compound & symmetry & system & functional & remark & result & experimental value \\
\hline
TaV4Al3 & Pmmm & - & r²SCAN + spin-orbit coupling & - & orbital moment μL of Ta for b-axis magnetisation -0.024 Bohr magnetons & - \\
alpha-Nb2C & Pnma & - & r²SCAN + spin-orbit coupling & The undoped crystal's own electrons and holes change the coefficient by 10 μV/K or more up to 10²¹ per cm³ at 300 K, up to 10²¹ at 600 K and up to 10²¹ at 900 K, and the second set's often at heavier doping and lower temperature too. Those values, of which some even have their sign reversed, hang on the overlap, and on giving electrons and holes the same relaxation time. r2SCAN can close a real gap & σaa/τ at zero doping and T = 300 K 79 ×10¹⁸ per Ω m s; σaa/τ at zero doping and T = 600 K 83 ×10¹⁸ per Ω m s; σaa/τ at zero doping and T = 900 K 92 ×10¹⁸ per Ω m s; intrinsic b-axis conductivity per unit relaxation time (σb/τ) at T = 300 K 75 ×10¹⁸ per Ω m s; intrinsic b-axis conductivity per unit relaxation time (σb/τ) at T = 600 K 88 ×10¹⁸ per Ω m s; intrinsic b-axis conductivity per unit relaxation time (σb/τ) at T = 900 K 100 ×10¹⁸ per Ω m s & - \\
spinel ZnCr2O4(111) deposited on hexagonal InGaO3(0001) & - & - & r²SCAN+rVV10 & - & W_sep 1.28 J m-2; closest atomic contact across the interface 1.76 Å; interface dipole Δ 1.20 eV & - \\
SrCu2O2 & I41/amd & +3% biaxial strain parallel to (100) & mBJ & - & calculated E_gap 2.0 eV & SrCu2O2 (I41/amd): optical gap 3.34 eV (at an unstated temperature, by spectroscopic ellipsometry, on a polycrystal) \\
Sr2AlGa3S4Se4 & Pm & - & r2SCAN & - & mean nearest-neighbour (NN) distance of gallium for a coordination number of 4 2.357 Å; mean nearest-neighbour (NN) distance of aluminum for a coordination number of 4 2.338 Å & - \\
Mg2HgSe3 & Cc & lanthanum at the mercury position (La_Hg) & r²SCAN+rVV10 with HSE06 band edges & further charges may be stable & number of unpaired electrons in the +1 charge state 0.00; number of unpaired electrons in the 0 charge state 1 & - \\
ScZnGa5 & P4/mmm & - & r2SCAN & - & N(EF) 0.26 per eV per atom & - \\
C6H16Cu2F4N2O6P2 & P21/c & - & r²SCAN+rVV10 & - & fluorine 2p occupation number per atom 5.6; barycentre of the filled part of the F 2p band referenced to the valence band edge Ev -4.42 eV & - \\
Sr4BiI5 & C2/m & carbon at the bismuth position (C_Bi), growth conditions giving the lowest defect formation energy & r²SCAN+rVV10 with HSE06 band edges & further charges may be stable & midgap formation energy 1.59 eV & - \\
BiSbTe3 & P2/m & self-trapped electron & r²SCAN+rVV10 & no self-trapped carrier was found & stabilisation energy of the self-trapped state 0.00 eV & - \\
InN & F-43m & lithium at the indium position (Li_In), 1 in every 27 substituted & r²SCAN+rVV10 & doubtful: the moment doesn't fit the electron count, so bands are partly filled on this k-mesh & total magnetization of the cell 1.772 Bohr magnetons; maximum site-projected spin moment 0.274 Bohr magnetons & - \\
TaCu3 & Pmmn & - & r2SCAN & - & volume per atom 13 Å³ per atom & - \\
Y5PdGa2 & Pbam & - & r2SCAN & - & small-sphere absorption in water over the 400–700 nm range 23 μm²/μm³; small-sphere absorption in water over the 700–1350 nm range 5.9 μm²/μm³ & - \\
C8H7KO2S & P21/c & - & r²SCAN+rVV10 & - & calculated Eg (monolayer) 3.44 eV; calculated Eg,dir (monolayer) 3.46 eV & - \\
Na2PdP & Cmcm & - & r2SCAN & - & Pd 4d projected DOS at the Fermi level (states/eV per Pd atom) 0.55; P 3p projected DOS at the Fermi level (states/eV per P atom) 1.27 & - \\
W(110) bonded to Al2O3(0001) (corundum type) & - & - & r²SCAN+rVV10 & - & interfacial spacing d 2.25 Å & - \\
MgAl2Se4 & I-42m & +1.5% biaxial strain parallel to (001) & LDA & - & lowest Γ-point phonon frequency excluding acoustic modes (imaginary reported as negative) 88.20 cm-1; average high-frequency dielectric constant 5.892; directionally averaged long-wavelength refractive index 2.427; birefringence n∥ − n⊥ relative to the optic axis -0.080 & - \\
Ti5Co & Cmmm & - & HSE06 & - & volume per atom 16 Å³ per atom & - \\
SrYAgS3 & C2/m & - & r2SCAN & - & modulus of elasticity in shear 31.4 GPa; Young's modulus 80.9 GPa; Poisson's ratio 0.29; volumetric mass density 4.52 g cm⁻³; hydrostatic bulk modulus 63.6 GPa; elastic anisotropy (universal index) 0.13 & - \\
ordered Hf0.75Zr0.25Zn2 & P3m1 & - & r2SCAN & - & bulk modulus B 120 GPa & - \\
CuZn2GeSe4 & I-42m & - & r2SCAN & - & plasma energy 2.03 eV; RMS Fermi velocity 2.75 ×10⁵ m/s; bulk resistivity × electron mean free path 36.3 ×10⁻¹⁶ Ω m²; lowest Drude plasma frequency 1.08 eV; highest plasma frequency ωp in any direction 2.36 eV; ρλ product along the best axis 27.3 ×10⁻¹⁶ Ω m² & - \\
ZrTa2Ru & Immm & - & r2SCAN & - & spectral reflectance R(λ) at 450 nm 60 %; spectral reflectance R(λ) at 550 nm 60 %; spectral reflectance R(λ) at 633 nm 61 %; spectral reflectance R(λ) at 650 nm 61 % & - \\
tetragonal ZnGeP2(110) on a tetragonal CuInS2(110) substrate & - & - & HSE06 & not checked against measurements & valence band offset Ev(ZnGeP2) − Ev(CuInS2) 0.13 eV; conduction band offset Ec(ZnGeP2) − Ec(CuInS2) 0.80 eV & - \\
α-BaZn2As2 & Pnma & Pr on Ba's site, in the growth that favours it most & r²SCAN with HSE06 band edges & further charges may be stable & formation energy (charge +1, Fermi level at VBM) 0.23 eV; formation energy (charge 0, Fermi level at VBM) 1.00 eV & - \\